We ran mBEEF on monoclinic AgCNS (-3% uniaxial strain parallel to [100]) and found that its calculated bandgap is 2.87 eV. Experimentally, AgCNS (C2/c) has a band gap of 3.4 eV (powder, nanostructure, diffuse reflectance).
When Na2LiGaBr4 (space group Imma) is calculated with hybrid DFT (HSE06), the calculated bandgap is 3.82 eV.
When MgCdSSe (space group Pmm2) is calculated with DFT (LDA), the calculated bandgap is 1.57 eV.
We ran PBEsol+DMFT on HfTiSSe2Te (space group Pm) (under +2.25% shear between [001] and [010]) and found that its calculated bandgap is 0.00 eV.
When BaAuO2 (space group P63/mmc) is calculated with DFT (r2SCAN), the calculated bandgap is 0.00 eV.
We ran hybrid DFT (HSE06) on a (110)-oriented surface of Cs2ThH2S4 (space group P-1) (slab thickness = 13.1 Å) and found that its calculated bandgap is 3.61 eV.
We ran r2SCAN+rVV10 on C4H8Cd3N6O10S2 (space group P21/c) and found that its calculated bandgap is 4.89 eV.
We ran DFT (r2SCAN) on Na3Sr3AsSb2 (space group P-62m) (at 1.5 GPa) and found that its calculated bandgap is 1.56 eV.